Calculated properties

r2SCAN+D4 gives trigonal NbTe$_{2}$ (niobium(IV) telluride) (No. 164) a largest atomic moment of 0.65 μB, a magnetisation of 0.00 T, a size of the spin polarisation at Fermi level of 0.0 % and a lead of parallel spins over the best other order of 0.0 meV per magnetic atom. r2SCAN+rVV10 gives tetragonal LiAuCl$_{2}$ (No. 132) a formation energy of -1.10 eV/atom. r2SCAN meta-GGA gives hexagonal ZrOs$_{2}$ (No. 194) a density of 15.60 g/cm³, an energy above competing phases of -10 meV/atom, a cohesive energy of 7.74 eV/atom and a states at Fermi level of 0.80 per eV per atom. HSE06+D3 gives rhombohedral PbCdBr$_{4}$ (No. 166) a magnetic moment of 0.00 μB/atom. r2SCAN meta-GGA gives H-LaBO3 (P21/m) a volume of 12.9 Å³/atom. Experiment gives it a volume of 12.86 Å³/atom (diffraction). DFT (PBEsol) predicts that orthorhombic WVC$_{2}$ (No. 25) has a calculated band gap of 0.00 eV. DFT (PBE) gives orthorhombic TiCl$_{3}$ (titanous chloride) (No. 58) a calculated band gap of 0.00 eV. DFT (PBE) gives tetragonal Ca$_{2}$MnAsCl$_{3}$ (No. 123) a largest atomic moment of 4.31 μB, a magnetisation of 0.00 T and a lead of parallel spins over the best other order of -73 meV per magnetic atom. r2SCAN meta-GGA gives dhcp iron(I) hydride a volume of 6.8 Å³/atom. DFT (PBEsol) gives tetragonal Ti$_{2}$NbAl$_{5}$ (No. 123) a bulk modulus of 123 GPa. r2SCAN meta-GGA gives orthorhombic ZrMo$_{2}$O$_{8}$ (zirconium(IV) molybdate) (No. 31) a formation energy of -2.53 eV/atom. DFT-LDA gives body-centered cubic elemental rubidium (+1.6% biaxial strain in the (001) plane) (remark: doubtful: the k-mesh, or the interpolation on it, may be too coarse) an energy relative to the unstrained cell of -0.757 meV/atom and a mean in-plane stress, positive in tension of -0.026 GPa.